DFT results

We ran r2SCAN on TiSnO4 in P21212 and found that its average volume per atom is 11.0 Å3/atom.
We ran r2SCAN on Rb2MnCrO4 in Pc and found that its computed energy gap is 1.61 eV.
We ran HSE06 on AgBiHgI6 in P312 and found that its computed lowest direct bandgap is 2.28 eV.
We ran r2SCAN on LiBeAs in P4/nmm and found that its bulk modulus K is 57 GPa.
When cesium peroxide (Cs2O2) in Immm is calculated with r2SCAN, the average volume per atom is 26.3 Å3/atom. Measurements on it find a volume of 26.11 Å³/atom (diffraction).
When NaFe3O5 in C2/m is calculated with r2SCAN, the largest atom-resolved magnetic moment is 3.88 μ_B, the saturation magnetisation μ_0M_s is 0.00 T and the lowest energy among non-FM spin configurations, referenced to FM is -255 meV per magnetic atom.
We ran r2SCAN on TaRhGe in Pnma and found that its average volume per atom is 15.2 Å3/atom.
When TcSn2 in I4/m is calculated with PBEsol, the ω_ln is 14.3 meV and the λ × mean-squared phonon energy is 97 meV².
When Na4Br3Cl in Pm-3m (on the lattice of Ag4Br3Cl) is calculated with PBE, the CBM effective mass is 0.33 m_0.
We ran PBEsol on rock-salt lithium chloride (+1.2% biaxial strain in the (001) plane) and found that its strain energy per atom is 0.797 meV atom⁻¹ and its ⟨σ_∥⟩ (tension positive) is 0.791 GPa.
When BeZnS2 in P63mc is calculated with PBEsol, the ρ is 3.445 g/cm^3, the mean distance to the closest neighbouring atom is 2.157 angstrom, the a is 3.599 angstrom, the lattice parameter c is 11.90 angstrom and the mean distance d_avg of the 4 nearest atoms from the Be site is 2.154 angstrom.
When CdAs2O6 in P-31m (+1.5% uniaxial strain along [0001]) is calculated with PBEsol, the average volume per atom is 11.3 Å3/atom. Experimentally, unstrained CdAs2O6 (P-31m) has a volume of 10.91 Å³/atom (293 K, diffraction).
When Cd2TeSe in Cm is calculated with PET-OMAD-S (machine-learned potential), the transverse elastic wave velocity in the polycrystal is 1.545 km/s and the Debye temperature from elastic constants is 164.7 K.
When NiMnF4 in Pmc21 is calculated with r2SCAN+U, the computed energy gap is 3.38 eV.
When barium lanthanum indate (BaLaInO4) in I4mm is calculated with PBEsol (remark: doubtful), the direction-averaged hole mass m_h (harmonic mean) is 1.028 m_0.
We ran r2SCAN on ScW3B4 in Pmm2 and found that its ρ is 12.33 g/cm^3, its energy of cohesion is 7.10 eV per atom and its DOS at the Fermi level is 0.21 per eV per atom.
When GaSn2Br4Cl in I4/mcm is calculated with HSE06, the computed lowest direct bandgap is 3.30 eV.
We ran r2SCAN on HfNb4MoSn2 in P-4m2 and found that its formation energy is -0.20 eV per atom.
We ran HSE06 on NaLuO2 in I41/amd and found that its formation energy is -2.87 eV per atom.
When C2I in Pmma is calculated with r2SCAN+rVV10, the magnetic moment per atom is 0.00 μB per atom.
When MgGa in P4/mmm is calculated with r2SCAN, the ρ is 4.24 g/cm^3, the energy of cohesion is 2.40 eV per atom and the DOS at the Fermi level is 0.312 per eV per atom.
When NaTiO(BO3) in P-6c2 (compare: mixture) is calculated with PBE against the same mixture, the ΔE_PBE vs. competing-phase mixture is 47 meV atom⁻¹.
We ran revPBE+D3(BJ)+SOC on a sheet of PbSiCS in R3m (2 layers) and found that its energy of cleavage is 0.36 J/m^2.
When Ba2InO3I in P4/nmm is calculated with r2SCAN+rVV10, the magnetic moment per atom is 0.00 μB per atom.
We ran HSE06 on ZnGaSiAs3 in Cm and found that its computed energy gap is 0.95 eV.
We ran r2SCAN on MgCu in Pm-3m and found that its computed energy gap is 0.00 eV.
When β-strontium cyanamide in R-3m (-0.8% biaxial strain in the (0001) plane) is calculated with LDA, the average volume per atom is 16.2 Å3/atom. In experiments on unstrained SrCN2 (R-3m), the volume is 17.12 Å³/atom (293 K, diffraction).
We ran r2SCAN on Hf2TaC2N in P-3m1 (remark: doubtful: it includes the strain energy of another functional's geometry) and found that its formation energy is -1.37 eV per atom.
We ran PBEsol on GaInP2 in P3m1 and found that its lowest zone-centre optic mode frequency (negative when imaginary) is 59.87 cm-1, its average lattice thermal conductivity at room temperature is 41.44 W/(m K), its basal-plane (⊥ c) lattice thermal conductivity at room temperature is 42.72 W/(m K), its lattice thermal conductivity κ_L along c at room temperature is 38.88 W/(m K) and its isotropic average of the lattice thermal conductivity tensor at room temperature in the absence of isotopic disorder is 42.54 W/(m K).
When RuBiFe2O6 in R3 is calculated with PET-OMat-S (machine-learned potential), the second-order elastic constant C44 is 48.61 GPa, the Poisson's ratio from the Hill-averaged bulk and shear moduli is 0.354, the speed of sound (longitudinal, polycrystalline) is 5.448 km/s, the transverse elastic wave velocity in the polycrystal is 2.587 km/s and the Debye temperature from elastic constants is 378.9 K.
When VSc in Pm-3m is calculated with PBEsol (remark: not the ground state), the average DOS within approximately ±0.2 eV of the Fermi level is 1.197 states/eV per atom, the Fermi velocity averaged over the Fermi surface is 2.789 10⁵ m/s, the spin polarization ratio near the Fermi energy is 12.58 % and the largest on-site spin moment is 2.179 μ_B.
We ran PBEsol on wurtzite zinc sulphide in P63mc (+2% biaxial strain in the (0001) plane) and found that its (0001) out-of-plane strain is -1.223 %.